{"formula": "V3Ta2WC3", "sg": "P3m1", "xc": "PBEsol", "elastic constant C33 [GPa]": 482.4, "elastic constant C44 [GPa]": 107.6, "Poisson's ratio (Hill average)": 0.274, "longitudinal speed of sound in a polycrystal [km/s]": 6.247, "transverse speed of sound in a polycrystal [km/s]": 3.485, "elastic Debye temperature [K]": 505.7}
{"formula": "RuLaNAs", "sg": "P4/nmm", "xc": "PBEsol", "elastic constant C33 [GPa]": 310.8, "elastic constant C44 [GPa]": 73.17, "Poisson's ratio (Hill average)": 0.290, "longitudinal speed of sound in a polycrystal [km/s]": 5.635, "transverse speed of sound in a polycrystal [km/s]": 3.064, "elastic Debye temperature [K]": 396.2}
{"formula": "TiNa2F6", "sg": "P-62m", "xc": "PBEsol", "elastic constant C33 [GPa]": 112.0, "elastic constant C44 [GPa]": 21.73, "Poisson's ratio (Hill average)": 0.304, "longitudinal speed of sound in a polycrystal [km/s]": 5.213, "transverse speed of sound in a polycrystal [km/s]": 2.767, "elastic Debye temperature [K]": 420.3}
{"formula": "Al4Ga2AsSb5", "sg": "P3m1", "xc": "PBEsol", "elastic constant C33 [GPa]": 108.5, "elastic constant C44 [GPa]": 27.45, "Poisson's ratio (Hill average)": 0.265, "Vickers hardness (empirical estimate) [GPa]": 4.673, "longitudinal speed of sound in a polycrystal [km/s]": 4.586, "transverse speed of sound in a polycrystal [km/s]": 2.592}
{"formula": "NaCl-type BaO", "xc": "r2SCAN+rVV10", "elastic constant C33 [GPa]": 141, "elastic constant C44 [GPa]": 33.5, "elastic constant C66 [GPa]": 33.5, "lab value": "C44 34 GPa (single crystal, single-crystal ultrasonics)"}
{"formula": "AlZn2LiSe4", "sg": "I-4", "xc": "HSE12+SOC", "elastic constant C33 [GPa]": 75.75, "elastic constant C44 [GPa]": 32.98, "Poisson's ratio (Hill average)": 0.295, "longitudinal speed of sound in a polycrystal [km/s]": 4.461, "transverse speed of sound in a polycrystal [km/s]": 2.406, "elastic Debye temperature [K]": 281.7}
{"formula": "C15 Mo2Zr", "sg": "Fd-3m", "xc": "revPBE+D3", "elastic constant C33 [GPa]": 278, "elastic constant C44 [GPa]": 71.1, "elastic constant C66 [GPa]": 71.1}
{"formula": "AgGaS2", "sg": "R-3m", "xc": "PBEsol", "elastic constant C33 [GPa]": 272.9, "elastic constant C44 [GPa]": 2.74, "Poisson's ratio (Hill average)": 0.392, "lab value": "AgGaS2 (I-42d): Poisson's ratio 0.37"}
{"formula": "FeRu2Al", "sg": "R-3m", "xc": "PBEsol", "elastic constant C33 [GPa]": 440.0, "elastic constant C44 [GPa]": 110.0, "highest zone-centre vibration of the computed cell [cm⁻¹]": 349.6, "largest spin moment on one atom [μB]": 2.740, "Poisson's ratio (Hill average)": 0.282, "longitudinal speed of sound in a polycrystal [km/s]": 6.617}
{"formula": "AgAl2BaSi", "sg": "I4mm", "xc": "PBEsol", "elastic constant C33 [GPa]": 104.7, "elastic constant C44 [GPa]": 56.54, "Drude plasma energy (mean over directions) [eV]": 3.545, "Drude plasma energy (in the basal plane) [eV]": 4.197, "Drude plasma energy (along c) [eV]": 1.570, "resistivity times mean free path, ρλ (mean over directions) [10⁻¹⁶ Ω m²]": 25.98}
{"formula": "Al2PdPtZr2", "sg": "P-6m2", "xc": "r²SCAN", "elastic constant C33 [GPa]": 141.9, "elastic constant C44 [GPa]": 37.59, "Drude plasma energy (mean over directions) [eV]": 5.150, "Drude plasma energy (in the basal plane) [eV]": 3.398, "Drude plasma energy (along c) [eV]": 7.515, "resistivity times mean free path, ρλ (mean over directions) [10⁻¹⁶ Ω m²]": 10.65}
{"formula": "ZrKRbCl6", "sg": "I-4", "xc": "r²SCAN", "elastic constant C33 [GPa]": 18.21, "elastic constant C44 [GPa]": 4.36, "Poisson's ratio (Hill average)": 0.325, "longitudinal speed of sound in a polycrystal [km/s]": 2.667, "transverse speed of sound in a polycrystal [km/s]": 1.360, "elastic Debye temperature [K]": 147.2}
{"formula": "Co2Ge2Si", "sg": "P-3m1", "xc": "PBEsol", "elastic constant C33 [GPa]": 247.9, "elastic constant C44 [GPa]": 68.99, "Drude plasma energy (mean over directions) [eV]": 3.410, "Drude plasma energy (in the basal plane) [eV]": 3.458, "Drude plasma energy (along c) [eV]": 3.312, "resistivity times mean free path, ρλ (mean over directions) [10⁻¹⁶ Ω m²]": 16.75}
{"formula": "CuIr3Zr2Si4", "sg": "P-4m2", "xc": "r²SCAN", "elastic constant C33 [GPa]": 249.6, "elastic constant C44 [GPa]": 71.58, "Poisson's ratio (Hill average)": 0.396, "longitudinal speed of sound in a polycrystal [km/s]": 5.111, "transverse speed of sound in a polycrystal [km/s]": 2.125, "elastic Debye temperature [K]": 287.0}
{"formula": "ZrCoGe2", "sg": "P4/nmm", "xc": "PBEsol", "elastic constant C33 [GPa]": 189.8, "elastic constant C44 [GPa]": 105.2, "Poisson's ratio (Hill average)": 0.244, "longitudinal speed of sound in a polycrystal [km/s]": 5.709, "transverse speed of sound in a polycrystal [km/s]": 3.320, "elastic Debye temperature [K]": 438.7}
{"formula": "akimotoite (MgSiO3)", "sg": "R-3", "xc": "optB86b-vdW", "elastic constant C33 [GPa]": 348, "elastic constant C44 [GPa]": 102, "elastic constant C66 [GPa]": 144, "lab value": "C33 382 GPa (ilmenite structure, 298 K), C44 104 GPa (single crystal, Brillouin spectroscopy at room conditions), C66 152 GPa (ilmenite, single crystal)"}
{"formula": "211 MAX phase AlNb2C", "xc": "OFR2", "elastic constant C33 [GPa]": 309, "elastic constant C44 [GPa]": 146, "elastic constant C66 [GPa]": 109}
{"formula": "PrAlO3", "sg": "R-3c", "xc": "BEEF-vdW", "elastic constant C33 [GPa]": 388, "elastic constant C44 [GPa]": 114, "elastic constant C66 [GPa]": 116}
{"formula": "BiBaAsO6", "sg": "P312", "xc": "PBEsol", "elastic constant C33 [GPa]": 107.1, "elastic constant C44 [GPa]": 33.65, "Poisson's ratio (Hill average)": 0.316, "longitudinal speed of sound in a polycrystal [km/s]": 4.802, "transverse speed of sound in a polycrystal [km/s]": 2.489, "elastic Debye temperature [K]": 333.0}
{"formula": "GdLiF4", "sg": "I41/a", "xc": "PBE+D3", "elastic constant C33 [GPa]": 149, "elastic constant C44 [GPa]": 35.5, "elastic constant C66 [GPa]": 24.4}
{"formula": "hexagonal TaB2", "xc": "B3LYP", "elastic constant C33 [GPa]": 422, "elastic constant C44 [GPa]": 188, "elastic constant C66 [GPa]": 230}
{"formula": "BiY4S3", "sg": "I4/mmm", "xc": "PBEsol", "elastic constant C33 [GPa]": 222.6, "elastic constant C44 [GPa]": 22.37, "Poisson's ratio (Hill average)": 0.290, "longitudinal speed of sound in a polycrystal [km/s]": 4.864, "transverse speed of sound in a polycrystal [km/s]": 2.645, "elastic Debye temperature [K]": 308.5}
{"formula": "gillespite I (FeBaSi4O10)", "xc": "PBE0", "elastic constant C33 [GPa]": 95.4, "elastic constant C44 [GPa]": 17.8, "elastic constant C66 [GPa]": 46.6}
{"formula": "Tl", "sg": "P63/mmc", "xc": "rVV10", "elastic constant C33 [GPa]": 50.7, "elastic constant C44 [GPa]": 7.4, "elastic constant C66 [GPa]": 3.7, "lab value": "C33 52.8 GPa (single crystal, 300 K), C44 7.26 GPa (single crystal, 300 K, ultrasonic pulse-echo), C66 2.7 GPa (hcp, 300 K)"}
{"formula": "RhPt2Al4", "sg": "R-3m", "xc": "PBEsol", "elastic constant C33 [GPa]": 292.5, "elastic constant C44 [GPa]": 89.07, "Poisson's ratio (Hill average)": 0.279, "longitudinal speed of sound in a polycrystal [km/s]": 5.584, "transverse speed of sound in a polycrystal [km/s]": 3.092, "elastic Debye temperature [K]": 415.8}
{"formula": "cubic Laves phase Al2La", "xc": "optB88-vdW", "elastic constant C33 [GPa]": 137, "elastic constant C44 [GPa]": 38.9, "elastic constant C66 [GPa]": 38.9}
{"formula": "YHfB4", "sg": "P6/mmm", "xc": "PBEsol", "elastic constant C33 [GPa]": 402.3, "elastic constant C44 [GPa]": 216.6, "Drude plasma energy (mean over directions) [eV]": 5.446, "Drude plasma energy (in the basal plane) [eV]": 5.683, "Drude plasma energy (along c) [eV]": 4.937, "resistivity times mean free path, ρλ (mean over directions) [10⁻¹⁶ Ω m²]": 12.41}
{"formula": "zinc-blende ZnS", "sg": "F-43m", "xc": "r2SCAN+D4", "elastic constant C33 [GPa]": 109, "elastic constant C44 [GPa]": 50.5, "elastic constant C66 [GPa]": 50.5, "lab value": "C44 44.83 GPa (zinc blende)"}
{"formula": "cubic CdF2", "xc": "B3LYP", "elastic constant C33 [GPa]": 176, "elastic constant C44 [GPa]": 18.7, "elastic constant C66 [GPa]": 18.7, "lab value": "C44 21.75 GPa (fluorite, single crystal, 300 K, ultrasonic)"}
{"formula": "Zn2OS", "sg": "I-42d", "xc": "HISS", "elastic constant C33 [GPa]": 147.8, "elastic constant C44 [GPa]": 67.32, "Poisson's ratio (Hill average)": 0.330, "longitudinal speed of sound in a polycrystal [km/s]": 5.906, "transverse speed of sound in a polycrystal [km/s]": 2.973, "elastic Debye temperature [K]": 401.0}
{"formula": "Mo2ZnN", "sg": "P63/mmc", "xc": "PBEsol", "elastic constant C33 [GPa]": 391.2, "elastic constant C44 [GPa]": 135.8, "Poisson's ratio (Hill average)": 0.348, "longitudinal speed of sound in a polycrystal [km/s]": 6.121, "transverse speed of sound in a polycrystal [km/s]": 2.957, "elastic Debye temperature [K]": 428.1}
{"formula": "Ni12TiSb3", "sg": "P4/mmm", "xc": "PBEsol", "elastic constant C33 [GPa]": 273.9, "elastic constant C44 [GPa]": 91.43, "Poisson's ratio (Hill average)": 0.323}